Calculated properties

rhombohedral Na2HgMnCl6 (R3), ferromagnetic configuration by M08-SO => calculated E_g 5.36 eV
Sn3Si2 (R-3m), -1% biaxial strain in the (0001) plane by PBEsol => calculated E_g 0.00 eV
orthorhombic Au2ZnGeSe4 (Pmn2_1) by TASK => calculated E_g 1.33 eV
tetragonal AgCuZnSiTe4 (I-4) by r²SCAN+rVV10 => calculated E_g 1.10 eV
orthorhombic La2Au (001) surface (Pnma), 14.1 Å thin film by HSE03 => calculated E_g 0.00 eV
SrSiN2 (C2/c) by HSE06 => calculated E_g 3.62 eV; vs measured: SrSiN2 (P21/c): optical gap 4.2 eV (roughly, at an unstated temperature)
rhombohedral LiZn2VMoO8 (R3) by r2SCAN => calculated E_g 3.51 eV
tetragonal Co2HfSi2 (I4/mmm) by r2SCAN => calculated E_g 0.00 eV
trigonal In2Si (P-3) by r2SCAN => calculated E_g 0.00 eV
triclinic K2H7P3O9 (P-1) by HSE06 => calculated E_g 8.34 eV
rhombohedral CsNpTe2 (R-3m) by HSE06 => calculated E_g 1.25 eV
orthorhombic Sc3Mo (Pnma) by r2SCAN => calculated E_g 0.00 eV
orthorhombic KBr7 (Cmcm) by HSE06 => calculated E_g 2.16 eV
monoclinic CaNb4O8 (Cm) by r2SCAN => calculated E_g 0.00 eV
orthorhombic MnNi3Te2Se2 (Cmm2) by vdW-DF-cx => calculated E_g 0.00 eV
YScAu2Ga2, film with its surfaces parallel to the (11-20) planes, approximately 9 Å thick, with Hg on the outermost Au sites by r2SCAN => calculated E_g 0.00 eV